First-principles data

According to r²SCAN+rVV10, PbRb₂GeBr₆ [P2₁/c] has a volume of 34.5 Å³ per atom.
At the r²SCAN level, La₈Si₈CO₂₈ [P1] (treated as non-magnetic) shows a volume of 13.2 Å³ per atom.
According to PET-OMat-S+D3(BJ) (machine-learned potential), NpCs₂Cl₆ [Fm3̄m] has a volume of 33.0 Å³ per atom.
According to HSE06, Ag₃Mg₂Ba [P6/mmm] has a volume of 24.7 Å³ per atom.
At the SevenNet-0 (machine-learned potential) level, Cu₂Ag₂EuSrGe₄ [C222] shows a volume of 20.2 Å³ per atom.
At the rVV10 level, Lu₂YF₃Br₆ [C2/m] shows a volume of 27.7 Å³ per atom.
According to r²SCAN+rVV10, C₆H₁₀N₄ [P2₁/c] has a volume of 7.5 Å³ per atom. In experiments on it, the volume is 7.84 Å³/atom (150 K, diffraction).
At the PET-OMAD-S (machine-learned potential) level, Zn₂CdMgS₄ [P4̄2m] shows a volume of 21.3 Å³ per atom.
According to r²SCAN, InAuPdBa [R3m] has a volume of 26.9 Å³ per atom.
At the r²SCAN level, Ga₄Pt₃Ca [P4/mmm] shows a volume of 18.4 Å³ per atom.
According to PBEsol, SrRbCl₃ [R3̄] has a volume of 35.3 Å³ per atom.
According to PBEsol, In₂V₃HfC₂ [P3m1] has a volume of 14.0 Å³ per atom.
According to r²SCAN, Zn₂Cu₃Ba [Cmcm] has a volume of 18.2 Å³ per atom.
At the r²SCAN level, Chevrel-phase Mo₃S₄ shows a volume of 19.3 Å³ per atom. As measured, it has a volume of 18.99 Å³/atom (diffraction).
According to SevenNet-0 (machine-learned potential), ordered SrTe₀.₈Se₀.₂ [C2/m] has a volume of 36.7 Å³ per atom.
According to r²SCAN, Mo₂SrTeO₉ [P2₁] has a volume of 13.8 Å³ per atom.
According to PET-OMat-S (machine-learned potential), Ni₃IrCa₂P₄ [P4̄m2] (under 8 GPa) has a volume of 14.1 Å³ per atom.
According to r²SCAN, Ge₅Te₆ [C2/m] has a volume of 27.6 Å³ per atom.
According to HSE06+D3, Ca2TeBr2 [P-3m1] has a volume of 30.9 Å³ per atom.
At the r²SCAN+rVV10 level, CO₂ [Pnma] shows a volume of 13.5 Å³ per atom. As measured, CO2 (Pa-3) has a volume of 14.82 Å³/atom (150 K, diffraction).
According to PBEsol, LaRh2Zn3 [P6/mmm] has a volume of 17.0 Å³ per atom.
According to PET-OMAD-S (machine-learned potential), InHf₂N [R3m] has a volume of 16.5 Å³ per atom.
According to r²SCAN, GaPt₅Mg₂ [Pbam] has a volume of 15.0 Å³ per atom.
At the LDA level, MnSrCl₄ [P2/m] (parallel spin configuration) shows a volume of 23.6 Å³ per atom.
At the r²SCAN level, Pd₄LiO₅ [P2/m] shows a volume of 11.8 Å³ per atom.
According to r²SCAN+rVV10, TaRaSe₃ [P6₃/mmc] has a volume of 27.0 Å³ per atom.
At the PBEsol level, CuNi₂Ti [P4/mmm] shows a volume of 11.9 Å³ per atom.
At the r²SCAN level, AlNi₂Si [Fm3̄m] shows a volume of 11.2 Å³ per atom.
At the rMS-RPBEl level, Ti2RuB2 [P4/mbm] shows a volume of 11.0 Å³ per atom.
According to PBEsol, Ru₂CaBaO₆ [Pmn2₁] has a volume of 11.9 Å³ per atom.
According to revTPSS, ZnCu₂Cl₄ [P4̄2m] has a volume of 21.5 Å³ per atom.
According to r²SCAN, Sn₆Rh₆Sr [Immm] has a volume of 18.7 Å³ per atom.